Formula	Space group	experimental value	Theory	Result
EuNi2P2	I4/mmm	plasma energy 3.9 eV (single crystal, infrared reflectivity)	DFT (r2SCAN)	unscreened free-carrier plasma energy ħω_p 3.57 eV; minimum Drude plasma frequency over polarization directions 3.32 eV; energy of the lowest plasmon mode 17.62 eV; α$_s$ (opaque sample) 47 %; visible light transmittance of a 10 nm film 34 %; hyperbolic bandwidth 0.00 eV
tetragonal Ti$_2$RhAl	I4/mmm	-	DFT (r2SCAN)	unscreened free-carrier plasma energy ħω_p 2.25 eV; minimum Drude plasma frequency over polarization directions 1.56 eV; energy of the lowest plasmon mode 16.60 eV; α$_s$ (opaque sample) 42 %; visible light transmittance of a 10 nm film 23 %; hyperbolic bandwidth 0.00 eV
monoclinic SnSbSe$_4$	P2/m	-	r²SCAN+rVV10	unscreened free-carrier plasma energy ħω_p 2.58 eV; minimum Drude plasma frequency over polarization directions 1.55 eV; energy of the lowest plasmon mode 0.82 eV; interband threshold energy E$_{ib}$ 0.91 eV; width of the transparent region above the plasmon frequency 0.09 eV; α$_s$ (opaque sample) 67 %
orthorhombic Ti$_3$Mo$_2$Ga	Cmmm	-	DFT (r2SCAN)	unscreened free-carrier plasma energy ħω_p 3.18 eV; minimum Drude plasma frequency over polarization directions 2.97 eV; energy of the lowest plasmon mode 15.63 eV; α$_s$ (opaque sample) 39 %; visible light transmittance of a 10 nm film 17 %; hyperbolic bandwidth 0.00 eV
orthorhombic Sc$_5$Ir$_6$Ga	Immm	-	DFT (r2SCAN)	unscreened free-carrier plasma energy ħω_p 2.02 eV; minimum Drude plasma frequency over polarization directions 1.93 eV; energy of the lowest plasmon mode 13.82 eV; localized surface plasmon resonance quality factor −ε$_1$/ε$_2$ at 633 nm 0.35; α$_s$ (opaque sample) 40 %; visible light transmittance of a 10 nm film 34 %